B3LYP+SOC predicts that Ag$_2$CdSiSe$_4$ in I-42m ([001] axis strained uniaxially by +0.5%) has a calculated minimum direct band gap of 1.481 eV, a ΔE vs. the undeformed cell of 0.074 meV per atom and an applied uniaxial stress (σ > 0 for tension) of 0.169 GPa.
HSE06 predicts that Cd$_2$Pb$_3$S$_3$Se$_2$ in R-3m has a calculated minimum direct band gap of 1.301 eV.
evGW@r²SCAN predicts that Li$_2$AuTaSe$_2$S$_2$ in Fmm2 (using the Li$_2$AgTaSe$_2$S$_2$ cell parameters) has a calculated minimum direct band gap of 2.287 eV.
r2SCAN predicts that 4H-zinc sulfide (biaxially strained by +0.5% in the (11-20) plane) has a calculated minimum direct band gap of 2.695 eV. As measured, unstrained ZnS (4H, P63mc) has a band gap of 3.85 eV.
HSE06 predicts that RbNa$_2$BN$_2$ in I4/mmm has a calculated minimum direct band gap of 3.664 eV.
HSE06 gives strontium aluminum niobate in Fm-3m (biaxially strained by +1.5% in the (111) plane) a calculated minimum direct band gap of 4.468 eV, a ΔE vs. the undeformed cell of 6.445 meV per atom and a mean in-plane stress (negative in compression) of 5.746 GPa.
HSE06 gives ordered BeS$_{0.5}$Se$_{0.5}$ in P-4m2 (uniaxial strain ∥ [110]: +1.6%, transverse dimensions constant) a calculated minimum direct band gap of 3.629 eV.
HSE03 predicts that a nanosheet of NbS$_2$H (bilayer, one layer rotated by 180°, S directly above Nb) has a calculated minimum direct band gap of 2.834 eV.
HSE06 predicts that SrSn$_3$Te$_3$Se in Amm2 has a calculated minimum direct band gap of 0.532 eV and a direction-averaged hole mass m$_h$ (harmonic mean) of 0.071 m0.
QSGW gives delafossite ScCuO$_2$ in R-3m (biaxially strained by +4.5% in the (0001) plane) a calculated minimum direct band gap of 4.908 eV. In the lab, unstrained ScCuO2 (3-layer polytype, R-3m) shows an optical gap of 3.88 eV (powder, UV-vis absorption spectra).
N12-SX gives pyrite-type GeN$_2$ a calculated minimum direct band gap of 4.524 eV and a median energy of optical excitations of 10.04 eV.
HSE06 predicts that MgCa$_3$O$_4$ in P-43m has a calculated minimum direct band gap of 4.420 eV.
HSE06 gives ordered Ba$_{0.5}$Sr$_{0.5}$ZrO$_3$ in R3m (pressure: 20 GPa) (remark: doubtful: the cell's symmetry or starting geometry may have kept it from a lower structure) a calculated minimum direct band gap of 5.048 eV.
HSE06 predicts that Ag$_2$ZnSiO$_4$ in Pc ((001) biaxial strain, ε$_∥$ = +1.6%, ε$_⊥$ = 0) has a calculated minimum direct band gap of 2.282 eV.
HSE06 predicts that Cu$_2$HfSe$_3$ in P2$_1$/m has a calculated minimum direct band gap of 1.287 eV.
HSE06+D3 predicts that Pb4H6Cl10Si4 in P-1 (at 3 GPa) has a calculated minimum direct band gap of 2.774 eV.
DD-PBE0 predicts that Cu$_2$ZnI$_4$ in I-42m has a calculated minimum direct band gap of 3.347 eV. When Cu2ZnI4 (I-42m) is measured, the band gap is 3.1 eV (film, optical absorption).
HSE06 predicts that Ca2WSeO8 in P2/c (+1.5% uniaxial strain along [100]) has a calculated minimum direct band gap of 5.828 eV, a ΔE vs. the undeformed cell of 0.764 meV per atom and an applied uniaxial stress (σ > 0 for tension) of 1.385 GPa.
HSEsol gives barium hafnium sulfide in C2/m a calculated minimum direct band gap of 1.169 eV.
HSE06 gives ordered Cd$_{0.125}$Hg$_{0.375}$Mg$_{0.5}$S$_{0.25}$Se$_{0.75}$ in Cm ([010] axis strained uniaxially by +2%) a calculated minimum direct band gap of 1.143 eV, a ΔE vs. the undeformed cell of 1.578 meV per atom and an applied uniaxial stress (σ > 0 for tension) of 0.922 GPa.
vdW-DF2 predicts that LaAgOS in Cmme (on the lattice of LaAuOS) has a calculated minimum direct band gap of 2.077 eV.
r²SCANh predicts that Sc4In4Te7Se in R3m has a calculated minimum direct band gap of 0.775 eV.
HSE06 predicts that ordered Hg$_{0.4}$Cd$_{0.6}$Se$_{0.8}$Te$_{0.2}$ in Imm2 (biaxially strained by +1% in the (100) plane) has a calculated minimum direct band gap of 0.575 eV.
HISS gives In3Al4P7 in R3m (+2.4% uniaxial strain along [1-100]) a calculated minimum direct band gap of 2.857 eV.
HSE06 gives ordered Mg$_2$In$_{0.5}$Ga$_{0.5}$AsN$_4$ in Pm a calculated minimum direct band gap of 3.301 eV.
LDA (VWN) gives Pb$_3$Sn$_3$S$_4$Se$_2$ in P3m1 ([0001] axis strained uniaxially by +2%) a calculated minimum direct band gap of 0.311 eV.
PBEsol gives SrLaPSe in R3m a calculated minimum direct band gap of 1.055 eV.
HSE06+D3(BJ) gives C$_4$HN$_5$ in P2$_1$/c (biaxially strained by +2.4% in the (010) plane) a calculated minimum direct band gap of 5.277 eV.
r2SCAN predicts that Mg2Cu3SbO6 in R-3c (-2.4% biaxial strain in the (10-10) plane) has a calculated minimum direct band gap of 1.610 eV.
vdW-DF2 predicts that zinc-blende CdTe in F-43m (+2% biaxial strain in the (111) plane, other dimensions held) (remark: doubtful: the gap is so narrow that the bands may be crossed or inverted) has a calculated minimum direct band gap of 0.063 eV. Experimentally, unstrained CdTe (F-43m) has a band gap of 1.44 eV.
M05 predicts that LaCu$_2$BiO$_2$Se$_2$ in Cmm2 has a calculated minimum direct band gap of 2.699 eV and a median energy of optical excitations of 6.886 eV.
PBEsol gives the (010) surface plane of ordered GaP$_{0.5}$As$_{0.5}$ in P2$_1$/m (5.9 Å thick) (remark: doubtful: the gap is so narrow that the bands may be crossed or inverted) a calculated minimum direct band gap of 0.057 eV. Experiment gives GaP0.5As0.5 (alloy, F-43m) a smallest direct gap of 2.04 eV (polycrystal, 1e+17 carriers per cm³, 300 K, electroreflectance).